Q: What does DFT (PBEsol) give for samarium monosulfide [Fm-3m]?
A: The shear modulus G is 44 GPa and the tensile modulus is 116 GPa.
In the lab, it shows a shear modulus of 36.5 GPa (NaCl type, polycrystal) and a Young's modulus of 83 GPa (piezoelectric ultrasonic composite oscillator).

Task: estimate the r2SCAN meta-GGA result for AgNaS3Zr [P21/m].
Answer: ΔE_hull 21 meV per atom, cohesive energy E_c 4.40 eV per atom and mass per unit volume 4.01 g cm⁻³

Task: estimate the HSE06 hybrid DFT result for Ga2I4RbTl [P2/m].
Answer: computed smallest direct gap 2.56 eV, computed electronic band gap E_g with SOC included 2.26 eV and computed minimum direct band gap with spin-orbit coupling 2.29 eV

Q: What does optB86b-vdW give for CoGeV [F-43m]?
A: The atomic volume is 13.8 Å3/atom.

Q: What does r2SCAN meta-GGA give for AgMo2O8Yb [I-4]?
A: The computed smallest direct gap is 0.15 eV and the computed electronic band gap E_g with SOC included is 0.10 eV.

Task: estimate the r²SCAN+rVV10 with HSE06 band edges result for a lutetium-site vacancy in LuTe2Tl [R-3m].
Answer: transition level ε(0/-1) measured from the VBM 0.01 eV, transition level ε(0/-1) measured down from the CBM 0.95 eV, transition level ε(-1/-2) measured from the VBM 0.03 eV, transition level ε(-1/-2) measured down from the CBM 0.93 eV, transition level ε(-2/-3) measured from the VBM 0.06 eV and transition level ε(-2/-3) measured down from the CBM 0.90 eV

Task: estimate the EAM (force field) result for Cu3FePd3Pt [Pmm2].
Answer: atomic volume 13.2 Å3/atom

Task: estimate the r2SCAN meta-GGA result for Al6HfZr [I4mm].
Answer: unscreened intraband plasma energy 4.56 eV, minimum principal-axis bare plasma energy ħω_p,min 3.59 eV, lowest volume plasmon energy E_p 16.54 eV, opaque-surface solar absorptance α_sol 43 %, daylight transmittance of a 10 nm film 16 % and energy width ΔE of the hyperbolic window 0.00 eV

Task: estimate the Meep, on r²SCAN result for AlLa2Pd2 [C2/c].
Answer: dense-line contrast of the mask 93.3 % and mask-induced best-focus difference between two pitches 12.5 nm

Q: What does strained cells' levels (r²SCAN, without spin-orbit coupling) give for aluminum monosulfide [R3m]?
A: The valence-band deformation potential is 3.8 eV.

Task: estimate the r2SCAN meta-GGA result for Ba3Lu4O9 [R3].
Answer: mean on-site force constant Φ_ii of Ba 97 N/m, mean on-site force constant Φ_ii of Lu 271 N/m and mean on-site force constant Φ_ii of O 144 N/m

Task: estimate the r2SCAN meta-GGA result for Ba3Ge2O8Zn [P-3m1].
Answer: ΔE_hull 42 meV per atom, cohesive energy E_c 5.17 eV per atom and mass per unit volume 5.94 g cm⁻³

Task: estimate the r²SCAN+rVV10 shifted to the HSE06 gap result for TlCaBr3 [Cmcm].
Answer: refractive index along the a axis at 589 nm 2.03, b-axis refractive index at 589 nm 2.04 and index of refraction for c-polarized light (589 nm) 2.03

Q: What does EAM (force field) give for AgAl15Ni2Ti3 [Cm] (remark: doubtful: it relaxed to a cell whose proportions differ from the given one's by over 8%)?
A: The arithmetic mean of the Voigt and Reuss shear moduli is 27.76 GPa, the VRH Young's modulus is 74.27 GPa, the maximum phonon frequency at Γ (simulation cell) is 289.8 cm-1, the mixing energy relative to TiNiAl5 and TiAgAl5 in the R3m structure is 3.805 meV per atom, the ν (Hill average) is 0.338 and the polycrystalline longitudinal elastic wave velocity v_l is 5.514 km/s.

Q: What does r2SCAN meta-GGA give for a neutral magnesium-site vacancy in rocksaline MgMoN2 (μ_Mg at the Mg-rich limit)?
A: The formation energy without structural relaxation is 2.85 eV and the change in total magnetic moment is 0.0 Bohr magnetons.

Task: estimate the r²SCAN+rVV10 result for RuXeF7 [P21/c].
Answer: ΔE_f -1.54 eV per atom

Q: What does r²SCAN+rVV10 give for AlAs3CdGe [P4/nmm]?
A: The computed band gap is 0.00 eV.

Task: estimate the r2SCAN meta-GGA result for Ba3Ge2O8Sr [P-3m1] (remark: has imaginary modes).
Answer: lowest phonon frequency ω_min (imaginary shown as negative) -67 cm-1, phonon cutoff frequency 875 cm-1 and highest zone-center longitudinal optical phonon frequency 875 cm-1

Q: What does r2SCAN meta-GGA give for a neutral antimony-site vacancy in BaCu2Sb2 [I4/mmm] (Wyckoff position 4d at (0, 0.5, 0.25), in the Sb-rich limit)?
A: The formation energy without structural relaxation is 1.19 eV and the change in total magnetic moment is 0.0 Bohr magnetons.

Task: estimate the HSE06 hybrid DFT result for iron on the silicon site in a-Na22.22O55.56Si22.22 (site average) (remark: this method failed its lab check; a learned potential made the glass; HSE06 spreads holes too much in silica).
Answer: transition level ε(+1/0) measured from the VBM 0.73 eV, transition level ε(+1/0) measured down from the CBM 4.49 eV, transition level ε(0/-1) measured from the VBM 1.78 eV, transition level ε(0/-1) measured down from the CBM 3.43 eV, transition level ε(-1/-2) measured from the VBM 4.46 eV and transition level ε(-1/-2) measured down from the CBM 0.76 eV

Task: estimate the r2SCAN meta-GGA result for F8HfPd2 [C2/m].
Answer: electric field gradient (EFG) V_zz at hafnium nuclei 16.3 ×10²¹ V/m², Hf quadrupolar asymmetry parameter η_Q 0.18, modulus of the hafnium nuclear quadrupole coupling e²Qq/h 1329 MHz and highest Hf NQR frequency 284 MHz

Task: estimate the r²SCAN+rVV10 result for a-Al2O3–SiO2–K2O (36.7 mol% Al2O3, 56.1 mol% SiO2, 7.2 mol% K2O) (remark: a learned potential made the glass).
Answer: dens. 2.52 g cm⁻³

Task: estimate the r2SCAN meta-GGA result for SrIr2GeAs [I4mm].
Answer: Fermi-level density of states 0.34 per eV per atom

Q: What does r2SCAN meta-GGA give for Zn2AsPO7 [Cm]?
A: The electric field gradient (EFG) V_zz at zinc nuclei is 6.72 ×10²¹ V/m², the Zn quadrupolar asymmetry parameter η_Q is 0.16, the modulus of the zinc nuclear quadrupole coupling e²Qq/h is 19.8 MHz, the highest Zn NQR frequency is 5.91 MHz, the electric field gradient (EFG) V_zz at arsenic nuclei is 15.9 ×10²¹ V/m² and the As quadrupolar asymmetry parameter η_Q is 0.15.

Q: What does r2SCAN meta-GGA give for GeRhRuTa [I-4m2]?
A: The electric field gradient (EFG) V_zz at tantalum nuclei is -13.7 ×10²¹ V/m², the Ta quadrupolar asymmetry parameter η_Q is 0.00, the modulus of the tantalum nuclear quadrupole coupling e²Qq/h is 1051 MHz, the highest Ta NQR frequency is 225 MHz, the electric field gradient (EFG) V_zz at ruthenium nuclei is -1.81 ×10²¹ V/m² and the Ru quadrupolar asymmetry parameter η_Q is 0.00.

Q: What does r2SCAN meta-GGA give for BaSc2(SeO3)4 [P-1]?
A: The Fröhlich electron-phonon coupling parameter for holes is 6.28 and the average LO phonon energy is 44 meV.

Task: estimate the r2SCAN meta-GGA result for As2BaCuMg [I-4m2].
Answer: incompressibility 52 GPa

Task: estimate the r²SCAN + SOC result for AlCuNi2 [Fm-3m].
Answer: spin magnetisation 0.10 T

Task: estimate the r²SCAN+rVV10 result for Ba8I4PSb3 [R-3m].
Answer: ΔE_hull 10 meV per atom, cohesive energy E_c 3.89 eV per atom, mass per unit volume 4.73 g cm⁻³ and formation energy with SOC -1.665 eV per atom

Q: What does DFT (PBEsol) give for NaAg3ZrSe4 [P-43m] (+1% biaxial strain in the (111) plane)?
A: The lowest ω_opt(Γ) (< 0 if imaginary) is 39.48 cm-1, the direction-averaged optical dielectric constant is 5.975 and the polarization-averaged long-wavelength refractive index is 2.444.

Task: estimate the r2SCAN meta-GGA result for SrNbAsO6 [P312].
Answer: electron polaron coupling constant α 3.57, e⁻ polaron binding energy 190 meV, polaron-renormalized electron effective mass 1.7 m_0 and average LO phonon energy 53 meV

Q: What does r2SCAN meta-GGA give for the (111) Be5Pd surface [F-43m] (Be-terminated, with Be and Pd beneath and, on the other side, terminated by 3 Be, with Pd beneath)?
A: The averaged surface energy E_surf is 2.26 J/m2 and the directionally averaged mean tensile surface stress f is 1.1 N/m.